Simulation summary

In experiments on GaS (P63/mmc), the volume is 21.57 Å³/atom (diffraction). r²SCAN+D3(BJ) gives GaS (R$\bar{3}$m) an average volume per atom of 21.5 A^3/atom.
SevenNet-0 (machine-learned potential) predicts that CuPdTe$_4$ (P2/m) has an average volume per atom of 25.3 A^3/atom.
In the lab, SnNb2O6 (C2/c) shows a volume of 12.87 Å³/atom (diffraction). PBEsol0+SOC gives foordite (SnNb$_2$O$_6$) an average volume per atom of 12.6 A^3/atom.
DFT-PBEsol predicts that TiV6Mn2 (C2/m) has an average volume per atom of 12.5 A^3/atom.
r²SCAN+rVV10 predicts that Pt$_3$MoS$_8$ (C2/m) has an average volume per atom of 18.8 A^3/atom.
DFT (r2SCAN) predicts that AlGa$_2$La$_5$ (I4/mcm) has an average volume per atom of 30.5 A^3/atom.
Experiment gives MnRb2S2 (Ibam) a volume of 29.44 Å³/atom (diffraction). r²SCAN+rVV10 gives MnRb$_2$S$_2$ (Ibam) an average volume per atom of 28.7 A^3/atom.
DFT (r2SCAN) gives Zn$_2$Pd$_5$La$_2$ (P4/mmm) an average volume per atom of 18.9 A^3/atom.
When C12H8F2OS (P-1) is measured, the volume is 10.34 Å³/atom (150 K, diffraction). r²SCAN+rVV10 gives C12H8F2OS (P-1) an average volume per atom of 9.9 A^3/atom.
DFT (r2SCAN) gives Ti$_2$SrRaO$_6$ (I4mm) an average volume per atom of 12.9 A^3/atom.
DFT (r2SCAN) predicts that Co$_5$Mn$_2$SiB$_2$ (P4/mbm) has an average volume per atom of 9.8 A^3/atom.
hybrid DFT (HSE06) gives HgNaPS$_4$ (I$\bar{4}$) an average volume per atom of 27.0 A^3/atom.